DFT results

Ti2CoRhSb2 (space group Pm, #6) by r2SCAN meta-GGA → distance to the next valence band 0.00 eV
Y2Pd4GaAl3 (space group P-4m2, #115) by r2SCAN meta-GGA → electrons per atom (filled shells, Y 4d) 1.9, band centre from the Fermi level (filled shells, Y 4d) -2.28 eV, electrons per atom (filled shells, Pd 4d) 9.3, band centre from the Fermi level (filled shells, Pd 4d) -3.78 eV, electrons per atom (filled shells, Ga 4s) 1.1, band centre from the Fermi level (filled shells, Ga 4s) -6.81 eV
BaZnF4(010) [Cmc21] with a Cu(110) [Fm-3m] overlayer by r2SCAN+rVV10 → shortest distance across 2.14 Å, interface dipole 0.981 eV
NiIr (space group C2/m, #12) by r2SCAN meta-GGA (remark: metallic, and in good metals electrons carry most of the heat) → bulk over shear modulus 2.42, longitudinal sound speed 5.03 km/s, transverse sound speed 2.59 km/s, mean sound speed 2.91 km/s, Debye temperature 372 K, minimum lattice thermal conductivity 1.1 W/(m K)
PdAu2 (space group C2/m, #12), ε = -3.6% along [010], all other strain components zero by MACE-MPA-0 (machine-learned potential) → energy relative to the unstrained cell 12.87 meV/atom, uniaxial stress, positive in tension -6.966 GPa
Ca2CuGeSi2 (space group Fmmm) by r2SCAN meta-GGA → mean interband ε2 from 800 to 2500 nm 13
YV2Fe5Co5 (space group Imm2) by r2SCAN meta-GGA → plasma frequency 2.41 eV, rms Fermi velocity 1.93 ×10⁵ m/s, resistivity times mean free path 20.8 ×10⁻¹⁶ Ω m², lowest plasma frequency 2.29 eV, highest plasma frequency 2.55 eV, resistivity times mean free path along best axis 20.3 ×10⁻¹⁶ Ω m²
PrNdO2Br2 (space group P4mm, #99) by r2SCAN+rVV10 → distance to the next valence band 0.00 eV
Ti3Pd5 (space group P4/mmm) by r2SCAN meta-GGA → mean Bader charge (Ti) 1.53 e, mean Bader charge (Pd) -0.92 e
Ba3MgGe2 (space group Ibam), at 600 K by r2SCAN meta-GGA → frequency below which heat is carried (50%) 26 cm-1, frequency below which heat is carried (90%) 72 cm-1
WMoRu4Ir2 (space group Amm2, #38) by rev-vdW-DF2 → density of states within about 0.4 eV of the Fermi level 0.710 states/eV per atom
Al4SbAs3(110) (space group P-43m, #215), outermost layer Al2As2, subsurface Al2SbAs, from the bulk band edges by HSE06 hybrid DFT → surface ionization energy 5.49 eV
Rb3TbSc2Se6 (space group C2/m, #12) by r2SCAN+rVV10 → hole mass (along a) 0.46 m_e, hole mass (along b) 0.47 m_e, hole mass (normal to the ab plane) 3.9 m_e
C2H6Zn (space group P21/c) by HSE06+D3 (remark: doubtful) → mean electron mass 1.35 electron masses
Mg6GeO8 (space group Fm-3m), temperature: 300 by r2SCAN meta-GGA → lattice thermal conductivity in its best direction at 300 K by the Boltzmann equation in r2SCAN 14.93 W/(m K), mean lattice thermal conductivity with one isotope of each element at 300 K by the Boltzmann equation in r2SCAN 15.37 W/(m K), share of the heat-carrying phonons' scattering that is by four-phonon collisions at 300 K by the Boltzmann equation in r2SCAN 3.3 %, free path beyond which half of the heat is carried at 300 K by the Boltzmann equation in r2SCAN 53.4 nm, lattice thermal conductivity along a at 300 K by the Boltzmann equation in r2SCAN 14.93 W/(m K), lattice thermal conductivity along b at 300 K by the Boltzmann equation in r2SCAN 14.93 W/(m K)
GaAs0.4375P0.125Sb0.4375/InP on InP(001) by HSE06 + SOC → electron barrier from the first layer into the second -0.164 eV, hole barrier from the first layer into the second 0.786 eV, theoretical first layer's gap 0.762 eV, theoretical second layer's gap 1.384 eV
Fe11Co2Rh3 (space group Pm-3m), double counting: fixed, bands: r2scan, kelvin: 600 by r2SCAN+DMFT at 600 K with a fixed double counting, paramagnetic → paramagnet's gap by DMFT 0.0 eV, paramagnet's largest lasting local moment along one axis by DMFT 2.41 μB, largest instantaneous local moment along one axis by DMFT 2.68 μB
Ba3P6O6N8 (space group P-3, #147) by r2SCAN meta-GGA → mean phonon frequency (Ba) 97 cm-1, mean phonon frequency (P) 595 cm-1, mean phonon frequency (O) 489 cm-1, mean phonon frequency (N) 662 cm-1
Cu2Cr3TaS8 (space group Pm) by r2SCAN meta-GGA → field gradient Vzz (Ta) -9.96 ×10²¹ V/m², field gradient's asymmetry (Ta) 0.89, quadrupole coupling size (Ta) 763 MHz, highest NQR line (Ta) 150 MHz
Pt5PbP (space group P4/mmm, #123), biaxially strained by -2.4% in the (110) plane by SG4 → density of states within about 0.2 eV of the Fermi level 0.438 states/eV per atom, energy relative to the unstrained cell 23.79 meV/atom, mean in-plane stress, positive in tension -9.467 GPa
indium monotelluride (space group Fm-3m, #225), +2.4% (111) biaxial strain, out-of-plane dimension fixed by HSE06 hybrid DFT → lowest optical phonon at the zone centre (negative if imaginary) 61.76 cm⁻¹
Zr2Ru6B (space group Fm-3m, #225) by r2SCAN meta-GGA → electrons per atom (filled shells, Zr 4d) 2.9, band centre from the Fermi level (filled shells, Zr 4d) -2.35 eV, electrons per atom (filled shells, Ru 4d) 7.2, band centre from the Fermi level (filled shells, Ru 4d) -2.35 eV, electrons per atom (filled shells, B 2p) 2.4, band centre from the Fermi level (filled shells, B 2p) -4.25 eV
Sr2MgBi2 (space group Cmc21, #36), temp. 300 K by r2SCAN+rVV10 → frequency below which heat is carried in 100 nm grains (50%) 35 cm-1, frequency below which heat is carried in 100 nm grains (90%) 76 cm-1
PaSc(10-10) (space group P-6m2, #187) by r2SCAN+rVV10 → surface energy 1.73 J/m²
KO(110) [Cmce] with a CoPt(101) [P4/mmm] overlayer by r2SCAN+rVV10 (remark: this method failed a lab check: work of separation) → work of separation 0.96 J/m²
Ag2Bi2Al2S3Cl8 (space group P-62c) by r2SCAN+rVV10 → energy of formation -1.19 eV per atom
SrCu2SiS4 (space group I-42m, #121), biaxially strained by +2.4% in the (001) plane by r2SCAN meta-GGA → theoretical band gap 1.38 eV [measured: unstrained SrCu2SiS4 (P3121): band gap 3.04 eV (powder, 295 K, diffuse reflectance)]
Ba2Cd4InSi3 (space group P-4m2) by HSE06 hybrid DFT → density of states within about 0.2 eV of the Fermi level 0.245 states/eV per atom
SrAlGe (space group P63/mmc, #194) by r2SCAN meta-GGA → plasma frequency 3.03 eV, rms Fermi velocity 4.40 ×10⁵ m/s, resistivity times mean free path 24.7 ×10⁻¹⁶ Ω m², lowest plasma frequency 2.91 eV, highest plasma frequency 3.25 eV, resistivity times mean free path along best axis 23.8 ×10⁻¹⁶ Ω m²
Mg2Al2Se5 (space group P-3m1, #164) by r2SCAN+rVV10 → bulk over shear modulus 1.80, longitudinal sound speed 4.21 km/s, transverse sound speed 2.38 km/s, mean sound speed 2.64 km/s, Debye temperature 276 K, minimum lattice thermal conductivity 0.61 W/(m K)
CsCaInO3 (space group Cmcm, #63) by r2SCAN shifted to the HSE06 gap → onset of direct absorption at 1 per μm 4.06 eV, theoretical onset above band gap 0.39 eV, onset of direct absorption at 10 per μm 5.02 eV, direct absorption at 589 nm 0.00 per μm, efficiency of an ideal solar cell 0.5 μm thick by direct absorption 0.0 %
CaLaFeTiO6 (space group Pc) by r2SCAN+U → elastic constant (C46) -1.0 GPa